First-principles data

r2SCAN predicts that YPtGe in #62 has an electrons per atom (filled shells, Y 4d) of 2.0, a band centre from the Fermi level (filled shells, Y 4d) of -2.85 eV, an electrons per atom (filled shells, Pt 5d) of 8.9, a band centre from the Fermi level (filled shells, Pt 5d) of -3.74 eV, an electrons per atom (filled shells, Ge 4s) of 1.4 and a band centre from the Fermi level (filled shells, Ge 4s) of -9.14 eV.
HSEsol predicts that Nb2VAu9 in #164 has a density of states within about 0.4 eV of the Fermi level of 0.481 states/eV per atom, a spin polarisation near the Fermi level of 1.25 % and a largest spin moment on one atom of 2.773 μB.
r2SCAN predicts that Ta4VW5 in #123 has a states at Fermi level with spin-orbit coupling of 0.79 per eV per atom and a cohesive energy with spin-orbit coupling of 7.34 eV/atom.
r2SCAN+rVV10 shifted to the HSE06 gap gives C7H16N2O4 in #4 a refractive index at long wavelengths of 1.59, an electronic permittivity of 2.53, a refractive index at 589 nm of 1.60, a birefringence at long wavelengths of 0.096, a birefringence at 589 nm of 0.101 and a Abbe number of 59.
r2SCAN shifted to the HSE06 gap predicts that CaAg(CO3)2 in C2/c has a refractive index at long wavelengths of 2.25, an electronic permittivity of 5.06, a refractive index at 589 nm of 2.68, a birefringence at long wavelengths of 0.832, a birefringence at 589 nm of 2.343 and an onset of direct absorption at 1 per μm of 1.50 eV.
r2SCAN predicts that LaMgIrO6 in #149 has a mean Bader basin volume (La) of 19.2 Å³, a mean Bader basin volume (Mg) of 4.5 Å³, a mean Bader basin volume (Ir) of 10.0 Å³ and a mean Bader basin volume (O) of 14.5 Å³.
r2SCAN shifted to the HSE06 gap+SOC predicts that Na2PbAt4 in #65 has a refractive index at long wavelengths of 2.47, an electronic permittivity of 6.12, a refractive index at 589 nm of 3.23, a birefringence at long wavelengths of 0.096, a birefringence at 589 nm of 0.779 and an onset of direct absorption at 1 per μm of 2.10 eV.
r2SCAN+rVV10 gives Fm-3m SrSe(100) on Fd-3m Si(100) a work of separation of 0.686 J/m², a shortest distance across of 2.47 Å and an interface dipole of -1.94 eV.
PBEsol predicts that Pb2Zn3S3Te2 in #160 has a formation energy of -0.40 eV per atom.
r2SCAN gives Ti3NbFe8 in R3m a net magnetic moment of 1.18 μB per atom.
r2SCAN+rVV10 gives a film of TaC(100) [Fm-3m] on PdAs2(100) [Pa-3] a work of separation of 1.73 J/m², a shortest distance across of 2.69 Å and a contact potential of -1.41 eV.
HSE06 gives a (001)-oriented Zn2SnGeP4 surface in #82 (outermost layer half a layer of P, subsurface ZnGe, from the bulk band edges) a surface ionization energy of 5.85 eV.
r2SCAN+U predicts that W18O49 in P2/m has a largest atomic moment of 0.51 μB, a magnetisation of 0.00 T, a size of the spin polarisation at Fermi level of 0.00 % and a lead of parallel spins over the best other order of -9 meV per magnetic atom.
r2SCAN+U gives double perovskite Ba2MnMoO6 in #225 a mean Bader basin volume (Ba) of 21.6 Å³, a mean Bader basin volume (Mn) of 9.4 Å³, a mean Bader basin volume (Mo) of 8.2 Å³ and a mean Bader basin volume (O) of 12.8 Å³.
r2SCAN gives TiTaW4 in #65 an elastic constant (C44) of 83.1 GPa, an elastic constant (C55) of 128 GPa and an elastic constant (C66) of 87.5 GPa.
r2SCAN predicts that Mg5Zr3 in #123 has a shear modulus of 34 GPa and a Young's modulus of 85 GPa.
r2SCAN gives Na6H4IBr in #12 a lowest optical phonon at the zone centre (negative if imaginary) of 53.38 cm⁻¹, a mean electronic relative permittivity of 3.015 and a long-wavelength refractive index (mean over directions) of 1.736.
r2SCAN predicts that K2PbO3 in #193 has a static dielectric constant of 11.0.
HSE06+SOC predicts that In0.125Al0.875Sb/AlAs0.0625Sb0.9375 on GaSb(001) has an electron barrier from the first layer into the second of 0.00529 eV, a hole barrier from the first layer into the second of 0.145 eV, a calculated first layer's gap of 1.35 eV and a calculated second layer's gap of 1.50 eV.
r2SCAN gives Na3Ac2(BO3)3 in #38 an electron mass (along a) of 0.49 m_e, an electron mass (along c) of 0.52 m_e and an electron mass (along b) of 0.60 m_e.
r2SCAN predicts that Er3B5O12 in Pmna has a shear modulus of 123 GPa and a Young's modulus of 309 GPa.
HSE06 predicts that NaZnInCl4 in P21/m has a calculated least direct gap of 4.66 eV and a calculated band gap with spin-orbit coupling of 4.37 eV.
r2SCAN gives the (103) surface of NdNi2As2 in I4/mmm (ending in Ni over As) an outer atoms move out from slab middle (Ni) of -0.44 Å.
HSE06 gives a substitutional P dopant (P_Si) in hexagonal diamond Si a transition level above valence band (+1/0) of 0.94 eV and a transition level below conduction band (+1/0) of 0.03 eV. When Si (Fd-3m) is measured, the defect level above the valence band is 1.056 eV (for P, donor) and the defect level below the conduction band is 44 meV (for P, donor, approximate).
RS-DDH gives beta-Be3N2 (+1.2% (0001) biaxial strain) a calculated band gap of 5.26 eV. Experimentally, Be3N2 (Ia-3) has a band gap of 3.8 eV (film, ellipsometry).
r2SCAN gives Ag4AuGa4 in I4/mmm a nearest neighbours (Ag–Ag) of 2.85 Å, a nearest neighbours (Ag–Ga) of 2.88 Å and a nearest neighbours (Au–Ga) of 2.89 Å.
r2SCAN predicts that Mg5AuGa4 in #123 has a bulk modulus of 59 GPa.
HSE06 predicts that Ge substituting for Ta in KTaO3 in C2/m (1 in 6) has a substitution energy of 7.00 eV.
Meep, on r2SCAN gives Ba2Al3Ge in Pmm2 a wire-grid extinction ratio at 365 nm of 26.5 dB and a wire-grid transmittance at 365 nm of 65 %.
r2SCAN gives Ca4Zn2N in #141 a net magnetic moment of 0.00 μB per atom.
r2SCAN+U gives RaCuCmO2(BO3) in #100 a nearest neighbours (B–O) of 1.38 Å, a nearest neighbours (Cu–O) of 1.94 Å, a nearest neighbours (Cm–O) of 2.47 Å and a nearest neighbours (Ra–O) of 2.82 Å.
r2SCAN predicts that a (10-10)-oriented Al2O3 surface in #194 (slab thickness = 10.5 Å) has a calculated band gap of 3.17 eV. As measured, bulk Al2O3 (α, R-3c) has a band gap of 8.8 eV (direct).